Q: What does r2SCAN give for SnGaMg (I4mm)?
A: The volume is 21.7 Å³ per atom.

Q: What does r2SCAN+U give for CaZnMnF6 (P-31c)?
A: The electron mass (in the ab plane) is 0.53 m_e and the electron mass (along c) is 0.57 m_e.

Task: estimate the BLYP result for TaCl4 (tantalum(IV) chloride) (C2/m).
Answer: energy of formation -1.40 eV per atom
As measured, it has a formation enthalpy of -705 kJ/mol, or -1.461 eV/atom (monoclinic, 298 K).

Task: estimate the r2SCAN+rVV10 shifted to the HSE06 gap result for NpLiNa2Cl8 (P2/m).
Answer: theoretical onset above band gap 0.08 eV, onset of direct absorption at 10 per μm 1.57 eV, direct absorption at 589 nm 6.2 per μm and efficiency of an ideal solar cell 0.5 μm thick by direct absorption 30.0 %

Task: estimate the r2SCAN+rVV10 result for BiTbTl2Se4 (P2/m).
Answer: electrons per atom (filled shells, Tl 6s) 1.9, band centre from the valence band top (filled shells, Tl 6s) -4.87 eV, electrons per atom (filled shells, Tl 6p) 1.0, electrons per atom (filled shells, Tb 5d) 1.8, electrons per atom (filled shells, Bi 6s) 2.0 and band centre from the valence band top (filled shells, Bi 6s) -10.63 eV

Q: What does r2SCAN give for a neutral O vacancy in W11HfLu7SbO48 (P1)?
A: The change of the net moment by a vacancy is 0.00 μB.

Q: What does PBEsol+DMFT give for NiZnCl6 (R-3) (on the lattice of NiCuCl6)?
A: The largest lasting moment of a d shell in the paramagnet is 0.016 μB and the largest instantaneous moment of a d shell is 1.177 μB.

Task: estimate the rVV10 result for laitakarite (Bi4Se3) (R-3m) (under biaxial strain of -2% in the (10-10) plane).
Answer: volume 31.2 Å³ per atom
When unstrained Bi4Se3 (R-3m) is measured, the volume is 30.08 Å³/atom (diffraction).